DFT results

ordered CdS0.75Te0.25 in Cm / PET-OMat-S (machine-learned potential) / V/N: 29 Å³/atom
ilmenite NiTiO3 in R-3, -1% uniaxial strain along [0001] / DFT-PBEsol / V/N: 10 Å³/atom; vs experimental value: unstrained NiTiO3 (R-3): volume 10.08 Å³/atom (diffraction)
Al5Ni2IrRu2 in P4mm, -1.5% strain applied along the [100] axis / DFT-PBEsol / V/N: 13 Å³/atom
Al2In4PSb5 in P3m1, ε_biax = -1.5% in the (0001) plane / DFT-r2SCAN / V/N: 31 Å³/atom
YLu in P-6m2, 1 + 1 superlattice / SevenNet-0 (machine-learned potential) (remark: doubtful: it relaxed to a cell whose proportions differ from the given one's by over 8%) / V/N: 31 Å³/atom
AlV5 in Cmmm / DFT-PBEsol / V/N: 13 Å³/atom
RhTeI in C2/m / r²SCAN+rVV10 / V/N: 28 Å³/atom
C16H13BrN4O4S in P-1 / r²SCAN+rVV10 / V/N: 10 Å³/atom
In3Sc2Ca in P4/mmm / DFT-r2SCAN / V/N: 24 Å³/atom
PtTaSe5 in Cmcm / r²SCAN+D3(BJ) / V/N: 23 Å³/atom
PbMgCs2Te4 in I-42m / DFT-r2SCAN / V/N: 41 Å³/atom
AlNa4NH4 in P4/mmm / r²SCAN+rVV10 / V/N: 14 Å³/atom
ordered MnS0.5Se0.5 in I4_1/amd / DFT-r2SCAN (remark: not the ground state) / V/N: 19 Å³/atom
Mg3V2O8 in Cmce / DFT-PBEsol / V/N: 11 Å³/atom
Ga2Al2AsP2Sb in Cmm2 / DFT-PBEsol / V/N: 23 Å³/atom
ordered IrAsTe0.25S0.75 in R3 / DFT-r2SCAN / V/N: 17 Å³/atom